Computed values

compound	symmetry	case	theory	remark	result	measured
Y8PdGa2	C2/m	-	r²SCAN	-	bare plasma frequency ωpl 1.70 eV; Fermi velocity vF (rms) 2.09 ×10⁵ m/s; ρ·λ 37.9 ×10⁻¹⁶ Ω m²; min. plasma freq. 1.60 eV; max. plasma freq. 1.79 eV; ρ0λ along the best axis 34.1 ×10⁻¹⁶ Ω m²	-
Sr2CaN	Immm	-	r2SCAN+rVV10	-	magnetic moment per atom 0.1 Bohr magnetons per atom	-
Al2Sn2Se3S	Fmm2	uniaxially strained by -1.5% along [010]	r²SCAN	-	lowest zone-centre optic mode frequency (negative when imaginary) 45.77 cm-1	-
CoPtZn2	P4/mmm	neutral vacancy on the Pt sublattice (V_{Pt}), periodic cell with 32 atoms	r2SCAN+rVV10	-	D(E) averaged from about 0.4 eV below to about 0.4 eV above EF 0.295 states/eV per atom; spin polarization ratio near the Fermi energy -12.75 %; total magnetization of the cell 12.05 μ_B; largest local spin magnetic moment μ_spin 1.700 μ_B	-
cubic strontium titanium trioxide	Pm-3m	-	vdW-DF-cx	-	volume 12 Å^3/atom	volume = 11.85 Å³/atom (diffraction)
P4/nmm LaSF(001) on F-43m ScAuSn(100)	-	-	r2SCAN+rVV10 with HSE06 band edges	-	Ev(LaSF) - Ev(ScAuSn) -3.04 eV; Ec(LaSF) - Ec(ScAuSn) -0.839 eV	-
Rb3CeP2Se8	P21/c	-	r2SCAN+rVV10	-	electron m* at 2° relative to [101] 2.8 m_e; electron m* at 4° relative to [10−1] 20 m_e	-
InGa3Se6	P1	-	r2SCAN+rVV10	-	volume 26 Å^3/atom	-
AuGaO2	P63/mmc	at 600 K	r²SCAN	-	cutoff frequency for 50% of the phonon heat transport in 100 nm grains 100 cm-1; cutoff frequency for 90% of the phonon heat transport in 100 nm grains 271 cm-1	-
KLiBeF4	P63	-	r²SCAN	-	K0 38 GPa	-
C3H7NO4	Pna21	-	r2SCAN+rVV10	-	effective hole mass along the crystallographic c axis 10 m_e; hole effective mass along [010] 18 m_e; hole effective mass along a 32 m_e	-
Cu2BeSiS4	I-42m	-	r2SCAN + SOC	-	intrinsic a-axis conductivity normalised by the relaxation time τ at 900 K 0.00015 ×10¹⁸ per Ω m s; intrinsic c-axis conductivity normalised by the relaxation time τ at 900 K 7.3e-05 ×10¹⁸ per Ω m s	-
scheelite-type neodymium orthotantalate	-	(001) face	r²SCAN	-	surface formation energy 1.0 J/m2	-
C30H24CoN4O14	P-1	-	r2SCAN+rVV10 shifted to the HSE06 gap	-	refractive index extrapolated to infinite wavelength 1.86; high-frequency dielectric constant ε∞ 3.45; n at 589 nm 1.94; static electronic birefringence 0.640; optical birefringence at 589 nm 0.790; E_onset (direct absorption, α = 1/μm) 2.79 eV	-
Mg2ZnWN4	I-42m	-	HSE	-	high-frequency dielectric constant ε∞ 4.97; index of refraction (n) 2.23; optical birefringence 0.166; R (below Eg) 0.145; electronic polarisability 13.7 Å³ per formula unit	-
NaPd3Si2	Imm2	-	r²SCAN	-	average QTAIM charge of Na 0.83 e; average QTAIM charge of Pd -0.62 e; average QTAIM charge of Si 0.51 e	-
ZrTi2Sn2S10	C2/m	free-standing 2D crystal, 2 layers thick	HSE06+D3(BJ)	-	computed band gap 1.3 eV	-
zincblende beryllium monosulfide	-	N substituting for S (N_{S}), growth conditions most conducive to defect formation	r2SCAN with HSE06 band edges	further charges may be stable	energy of defect formation with the Fermi level at the gap centre 1.11 eV	-
terbium disulfide (TbS2)	P21/c	-	r2SCAN + SOC	The undoped crystal's own electrons and holes change the coefficient by 10 μV/K or more up to 10¹⁸ per cm³ at 600 K and up to 10¹⁹ at 900 K, and the second set's often at heavier doping and lower temperature too. Those values hang on the gap, and on giving electrons and holes the same relaxation time. r2SCAN usually makes a gap too narrow. In the DFT code and without spin-orbit coupling, HSE06 gives these bands a gap of 1.06 eV	Seebeck coefficient S of the undoped material at 600 K 100 μV K⁻¹; Seebeck coefficient S of the undoped material at 900 K 86 μV K⁻¹	-
ordered KCl0.2I0.8	Immm	-	MGGAC	-	hole effective mass mh* harmonically averaged over directions 1.472 m_e	-
Y5Sn3	P63/mcm	(0001) surface, ending in half a plane of Y over Y3Sn3	r²SCAN	-	isotropic surface stress f (tensile positive) 0.5 N/m	-
NiMnTe	F-43m	-	r²SCAN	-	computed band-gap energy (incl. SOC) 0.00 eV	-
Cu3NbSe3S	R3m	hole carriers	HSE06 + SOC	-	Seebeck coefficient S at T = 300 K and doping concentration 1e+18 cm⁻³ 449 μV K⁻¹; Seebeck coefficient S at T = 300 K and doping concentration 1e+19 cm⁻³ 258 μV K⁻¹; Seebeck coefficient S at T = 300 K and doping concentration 1e+20 cm⁻³ 130 μV K⁻¹; Seebeck coefficient S at T = 300 K and doping concentration 1e+21 cm⁻³ 64 μV K⁻¹	-
Ti6NbIr5	Cmmm	-	r²SCAN	-	unscreened intraband plasma energy 4.13 eV; minimum principal-axis bare plasma energy ħω_p,min 3.31 eV; lowest-energy plasmon 11.64 eV; plasmonic quality factor −ε1/ε2 at 633 nm 0.07; solar absorptance αs (opaque) 39 %; visible light transmittance of a 10 nm film 14 %	-
Li2Ta2SeS3	P3m1	uniaxially strained by +1.5% along [1-100]	r²SCAN	-	computed min. direct gap 1.383 eV	-
kukharenkoite-(La) (Ba2La(CO3)3F)	-	-	r²SCAN	-	one-dimensional r.m.s. amplitude of vibration of barium atoms at 0 K 0.038 Å; one-dimensional r.m.s. amplitude of vibration of lanthanum atoms at 0 K 0.033 Å; one-dimensional r.m.s. amplitude of vibration of carbon atoms at 0 K 0.053 Å; one-dimensional r.m.s. amplitude of vibration of oxygen atoms at 0 K 0.065 Å; one-dimensional r.m.s. amplitude of vibration of fluorine atoms at 0 K 0.068 Å	-
Ca2MgScSe4	P2/m	-	r²SCAN	-	interband contribution to ε2 at 3 eV 0.20; interband contribution to ε2 at 5 eV 7.0	-
Pnma LaAsTe(001) on Amm2 BaTiO3(100)	-	-	r2SCAN+rVV10	-	work of interfacial separation 1.53 J/m2; shortest interatomic distance across the interface 2.48 Å; interface dipole -0.03 eV	-
Ag2Cu2O3	I41/amd	at 300 K	r²SCAN	-	κL along a 5.9 W/m·K; lattice thermal conductivity along the b axis 5.9 W/m·K; κL along c 4.6 W/m·K	-
KSbO3-type potassium bismuthate	-	(100) face	r²SCAN	-	surface formation energy 0.8 J/m2	-
Ba3Te2O9	P63/mmc	Sb on Te's site	r2SCAN with HSE06 band edges	-	photoluminescence linewidth at 300 K for recombination of a conduction-band electron with the defect in charge state 0 0.65 eV	-
BaSi2O2N2	Pbcn	P on Si's site, in the growth that favours it most	r2SCAN with HSE06 band edges	-	formation energy at the VBM for charge state +1 -2.45 eV; formation energy at the VBM for charge state 0 1.96 eV; formation energy at the VBM for charge state -1 6.93 eV	-